{"compound": "Y2Ti4Cu3N3", "space_group": "C2/c", "method": "DFT-r2SCAN", "formation energy [eV/atom]": -1.06}
{"compound": "ScGaAl", "space_group": "Pnma", "method": "DFT-r2SCAN", "σ_abs/V for a small spherical nanoparticle in water at λ = 400–700 nm [μm²/μm³]": 12, "σ_abs/V for a small spherical nanoparticle in water at λ = 700–1350 nm [μm²/μm³]": 5.0}
{"compound": "barium lanthanum iron oxide Ba3LaFe2O9", "space_group": "P-3m1", "method": "r2SCAN+U", "magnetization M [μB/atom]": 0.47}
{"compound": "tantalum oxide TaO2", "space_group": "I41/a", "system": "strained +1.5% in shear between [110] and [001]", "method": "r2SCAN+SOC", "electron band mass [mₑ]": 1.69}
{"compound": "lanthanum copper manganese selenide La2CuMnSe5", "space_group": "Cmc21", "method": "DFT-r2SCAN", "magnetization M [μB/atom]": 0.45}
{"compound": "PbZnTe2", "space_group": "R3m", "system": "+2% biaxial strain in the (0001) plane", "method": "rSCAN", "electron band mass [mₑ]": 0.19}
{"compound": "P4/mcc NbTe4(110) on C2/m Nb2Se(100)", "method": "r2SCAN+rVV10", "interface separation energy [J m⁻²]": 1.30, "shortest interatomic distance across the interface [Å]": 2.77, "interfacial contact potential [eV]": -0.05}
{"compound": "Cs2Rb2OAt2", "space_group": "I4/mmm", "method": "PBE0", "frequency of the lowest Γ-point optical mode (negative values denote imaginary frequencies) [cm-1]": 27.31}
{"compound": "Y2ScIn2", "space_group": "Immm", "method": "DFT-r2SCAN", "μ_Y [μB]": 0.17, "μ_Sc [μB]": 0.23, "μ_In [μB]": -0.04}
{"compound": "ordered In0.5Al0.5As", "space_group": "P3m1", "system": "(11-20) facet, film 4.1 angstroms in thickness", "method": "DFT-r2SCAN", "surface EA [eV]": 3.56}
{"compound": "intermetallic MgBe13", "space_group": "Fm-3c", "method": "DFT-r2SCAN", "density of states at the Fermi level [per eV per atom]": 0.10}
{"compound": "intermetallic BaSr2Cu2", "space_group": "P4/mbm", "method": "DFT-r2SCAN", "formation energy [eV/atom]": 0.04}
{"compound": "rubidium sodium lithium antimonide RbNaLiSb", "space_group": "R3m", "method": "PET-OMat-S (machine-learned potential)", "shear modulus (VRH average) [GPa]": 7.51, "Hill-averaged Young's modulus [GPa]": 18.73, "single-crystal elastic constant C11 [GPa]": 36.46, "single-crystal elastic constant C12 [GPa]": 7.81, "single-crystal elastic constant C13 [GPa]": 2.69, "single-crystal elastic constant C33 [GPa]": 18.78}
{"compound": "scandium telluride Sc3Te", "space_group": "P4/mmm", "method": "DFT-r2SCAN", "CIELAB lightness L*": 68, "color coordinate a*": 1, "b* value": 0.00, "chroma in the CIE L*a*b* colour space": 2}
{"compound": "SrZnPF", "space_group": "P4/nmm", "system": "F-on-P antisite defect", "method": "r2SCAN with HSE06 band edges", "remark": "further charges may be stable", "transition level (+2/0) above Ev [eV]": 0.41, "transition level (+2/0) below Ec [eV]": 1.30}
{"compound": "α-alane (AlH3)", "system": "pressure: 20 GPa", "method": "DFT-PBEsol", "frequency of the lowest Γ-point optical mode (negative values denote imaginary frequencies) [cm-1]": 294.4, "one-third of the trace of the high-frequency dielectric tensor": 6.238, "n_avg (long-wavelength limit, mean over directions)": 2.498, "refractive index difference ne − no": -0.067}
{"compound": "titanium vanadium aluminum carbide Ti5VAlC3", "space_group": "R3m", "system": "ε_[0001] = -0.5%, uniaxial", "method": "DFT-PBEsol", "magnetization M [μB/atom]": 0.00}
{"compound": "zirconium copper silicide ZrCuSi", "space_group": "I4/mmm", "method": "DFT-r2SCAN", "real part of the dielectric constant at a wavelength of 633 nm": 8.2, "imaginary part of the dielectric function at 633 nm": 18}
{"compound": "Cu2CdSiSeS3", "space_group": "Cm", "system": "H interstitial", "method": "r2SCAN with HSE06 band edges", "remark": "further charges may be stable", "transition level (+1/-1) above Ev [eV]": 1.14, "transition level (+1/-1) below Ec [eV]": 0.95}
{"compound": "Mg2V2O7", "space_group": "P-1", "system": "-3% biaxial strain in the (010) plane, other dimensions held", "method": "DD-r2SCANH", "theoretical bandgap energy [eV]": 5.34}
{"compound": "ordered ZrW0.5Mo1.5", "space_group": "R-3m", "method": "PET-OMat-S (machine-learned potential)", "shear modulus (VRH average) [GPa]": 61.23, "Hill-averaged Young's modulus [GPa]": 165.6, "single-crystal elastic constant C11 [GPa]": 269.5, "single-crystal elastic constant C12 [GPa]": 145.3, "single-crystal elastic constant C13 [GPa]": 140.8, "single-crystal elastic constant C33 [GPa]": 287.7}
{"compound": "intermetallic Au2Ag3", "space_group": "Immm", "method": "EAM (force field)", "remark": "without LO-TO splitting", "highest phonon wavenumber at q = 0 (without LO–TO splitting) [cm-1]": 158}
{"compound": "CaCd2Sb2", "space_group": "P-3m1", "system": "temperature: 300", "method": "DFT-r2SCAN", "κL along c at 300 K (r2SCAN-BTE) [W/m·K]": 1.55, "measured": "thermal conductivity 1.06 W/(m K) (295 K, less the electrons' part, measured total less a negligible Wiedemann-Franz part)"}
{"compound": "CsNaLiSb", "space_group": "P21/m", "method": "r2SCAN+rVV10", "electron band mass [mₑ]": 0.23}
{"compound": "Cu2AgB", "space_group": "R3m", "method": "DFT-PBEsol", "ab-plane ρ × λ [10⁻¹⁶ Ω m²]": 8.609, "ρλ along the c-axis [10⁻¹⁶ Ω m²]": 13.45, "VRH Poisson's ratio": 0.367, "polycrystalline P-wave velocity [km s⁻¹]": 4.811, "transverse elastic wave velocity in the polycrystal [km s⁻¹]": 2.207, "Debye temperature from elastic wave velocities [K]": 326.4}
{"compound": "intermetallic Mn4Pd3Cu", "space_group": "P4/mmm", "method": "PET-OMat-S (machine-learned potential)", "remark": "not the ground state", "formation energy [eV/atom]": -0.11}
{"compound": "α-Ca(BH4)2", "space_group": "Fddd", "system": "hole carriers", "method": "HSE06+SOC", "maximum power factor per unit relaxation time (PF/τ) at 300 K [×10¹⁰ W/(m K² s)]": 14, "maximum power factor per unit relaxation time (PF/τ) at 600 K [×10¹⁰ W/(m K² s)]": 33, "maximum power factor per unit relaxation time (PF/τ) at 900 K [×10¹⁰ W/(m K² s)]": 43}
{"compound": "Zr3SiC2", "space_group": "P63/mmc", "method": "DFT-r2SCAN", "remark": "metallic, and in good metals electrons carry most of the heat", "electronic thermal conductivity LσT at 300 K (Wiedemann–Franz) [W/m·K]": 24, "ratio of bulk to shear moduli (K/G)": 1.45, "longitudinal speed of sound [km s⁻¹]": 7.55, "sound velocity vT (shear mode) [km s⁻¹]": 4.53, "average speed of sound [km s⁻¹]": 5.01, "T_Debye [K]": 602, "minimal lattice thermal conductivity (k_min) [W/m·K]": 1.5}
{"compound": "a-W64Fe18P11N7", "method": "DFT-r2SCAN", "remark": "a learned potential made the glass; some cells are partly ordered", "density [g cm⁻³]": 15.3}
{"compound": "Ba3As2Sb", "space_group": "P-62m", "method": "DFT-PBEsol", "V/N [A^3/atom]": 37.2}
{"compound": "InGaN2", "space_group": "Pmc21", "system": "N on In's site", "method": "DD-RSH-CAM", "transition level (+2/0) above Ev [eV]": 1.06, "transition level (+2/0) below Ec [eV]": 0.67}
{"compound": "cubic C(111)/Si(111) heterojunction", "method": "r2SCAN+rVV10 with HSE06 band edges", "band offset CBM(film) − CBM(substrate) [eV]": 3.25, "measured": "C on Si: Schottky barrier for electrons 0.55 eV (lightly doped n-type, diode saturation current)"}